Task: estimate the r2SCAN+rVV10 result for Cs₂SrCdBr₆ in P3̄m1, no. 164.
Answer: net spin moment 0.00 μ_B/atom

Task: estimate the r²SCAN result for WCo₂Ir₄Ga in P4/mmm, no. 123.
Answer: formation energy from the elements -0.23 eV atom⁻¹

Q: What does r2SCAN+U give for chromium tetrafluoride (CrF₄) in P2₁/c, no. 14?
A: The formation energy from the elements is -2.57 eV atom⁻¹.
Experimentally, CrF4 (phase not stated) has a formation enthalpy of -298 kcal/mol (298 K).

Q: What does HSE06 configuration-coordinate curves give for Hg in 10 nm of Ga18In18N36?
A: The capture barrier for electrons is 0.326 eV.

Task: estimate the PBE+D3(BJ) result for hexagonal H₂CdO₂ (-1.6% biaxial strain in the (0001) plane).
Answer: mean atomic volume 9.9 Å^3/atom
As measured, unstrained H2CdO2 (Cm) has a volume of 9.85 Å³/atom (diffraction).

Task: estimate the PET-OMat-S (machine-learned potential) result for rutile ZnF2 in P42/mnm.
Answer: mean atomic volume 12.2 Å^3/atom
When ZnF2 (P42/mnm) is measured, the volume is 11.56 Å³/atom (293 K, diffraction).

Q: What does MACE-MPA-0+D3(BJ) (machine-learned potential) give for zinc-blende mercury selenide (at 8 GPa)?
A: The mean atomic volume is 26.2 Å^3/atom.
Experimentally, HgSe (F-43m) at ambient pressure has a volume of 28.07 Å³/atom (diffraction).

Q: What does PBEsol give for NiTi2 in P-3m1?
A: The calculated band gap is 0.00 eV.